| Formula | Space group | System | Functional | Theoretical E_gap [eV] | experiment |
|---|---|---|---|---|---|
| cobalt (Co) | P4132 | biaxially strained by -1.2% in the (001) plane | HISS | 0.00 | unstrained Co (P63/mmc): band gap = 0 eV (a metal, no gap) |
| Pt5Zn2Ge (platinum zinc germanide) | Pbam | - | DFT-HSE06 | 0.00 | - |
| Rb3Bi3USe8 (rubidium bismuth uranium selenide) | R-3m | - | DFT-HSE06 | 1.93 | - |
| ordered W0.5Mo0.5Te2 | Cmm2 | - | DFT-HSE06 | 1.37 | - |
| Zr3CoGe2 (zirconium cobalt germanide) | Pnma | (100) surface plane, 5.3 Å thick film | DFT-HSE06 | 0.00 | - |
| intermetallic Pd6AgZn | C2/m | - | DFT-r2SCAN | 0.00 | - |
| scandium aluminate (ScAlO3) | R3c | - | DFT-HSE06 | 6.65 | - |
| Rb2O2Br2 | P-3m1 | - | r2SCAN+rVV10 | 2.06 | - |
| alpha-lithium gallium oxide | - | - | DD-RSH-CAM with spin-orbit coupling | 7.60 | LiGaO2 (orthorhombic, Pna21): band gap = 5.6 eV |
| cuprous chromite (CuCrO2) | R-3m | - | HSEsol | 3.29 | band gap = 3.2 eV |
| EuLi2GeSe3S | Cm | - | DFT-HSE06 | 1.90 | - |
| SrCO3 | Ama2 | - | HISS | 7.46 | - |